Calculated properties

| compound | symmetry | case | theory | result | expt. |
|---|---|---|---|---|---|
| trigonal CdSnGeBr₆ | P3̄1c | - | r2SCAN+rVV10 | formation enthalpy -0.77 eV atom⁻¹ | - |
| monoclinic CaYCu₄Be₃Al₃ | C2 | - | r2SCAN | mean energy for a set of vacant lattice sites 1.62 eV | - |
| hexagonal MgRh₂ | P6₃/mmc | (101̄0) surface, 4.4 Å thick layer | r2SCAN+rVV10 | electronic density of states near the Fermi level (within about 0.2 eV) 0.889 states/eV per atom | - |
| corundum (Al₂O₃) | - | - | HSE06 | average volume per atom 8.5 Å³ per atom | volume 8.48 Å³/atom (diffraction) |
| TiIr4Zn2Ga | P4/mmm | - | r2SCAN | incompressibility 247 GPa | - |
| EuCu2Al | C2/m | - | HSE06 | electronic density of states near the Fermi level (within about 0.4 eV) 0.427 states/eV per atom; spin polarization near E_F 3.08 %; maximum local spin moment 6.968 μ_B | - |
| monoclinic LiCm(CO₃)₂ | C2/c | - | r2SCAN | formation enthalpy -2.26 eV atom⁻¹ | - |
| monoclinic SrMnF₅ | C2/c | - | r2SCAN+U | computed smallest direct band-gap energy E_g,dir 2.30 eV | - |
| U2Ta | P6/mmm | - | r2SCAN | electronic density of states near the Fermi level (within about 0.2 eV) 1.363 states/eV per atom; average Fermi velocity 2.305 10⁵ m/s | - |
| Ti3NiPd3As4 | Pm | - | r2SCAN | Ti 3d partial density of states at the Fermi level per eV per Ti atom 0.36; Ni 3d partial density of states at the Fermi level per eV per Ni atom 0.14; Pd 4d partial density of states at the Fermi level per eV per Pd atom 0.085; As 4s partial density of states at the Fermi level per eV per As atom 0.003; As 4p partial density of states at the Fermi level per eV per As atom 0.071 | - |
| orthorhombic NbPt₃ | Pmmn | - | r2SCAN | DOS at the Fermi level 0.56 per eV per atom | - |
| monoclinic Sc₂InAlGaN₅ | Cm | - | SCAN+rVV10 | average volume per atom 10.6 Å³ per atom | - |